Formula	Symmetry	System	Theory	Volume [Å³ per atom]	experiment
LaZnIn3	I-4m2	-	r2SCAN	25.4	-
monoclinic PtLi2K2O4	C2/m	under uniaxial strain of -0.5% in the [001] direction	MACE-MPA-0 (machine-learned potential)	12.7	-
rhombohedral Rh3GaO6	R3	-	r2SCAN	10.4	-
monoclinic SnCo2F6	C2/c	-	r2SCAN+U+rVV10	12.6	-
rhombohedral InB4P2Sb3	R3m	at 4 GPa	PBEsol	17.1	-
C4H12N2O10Se2V2	P21/c	-	r2SCAN+rVV10	9.2	volume 9.34 Å³/atom (100 K, diffraction)
tetragonal Al2Co3Nb	P4/mmm	-	PBEsol	12.0	-
monoclinic Eu2CN2Cl2	C2/m	-	PBEsol	19.4	volume 20.79 Å³/atom (diffraction)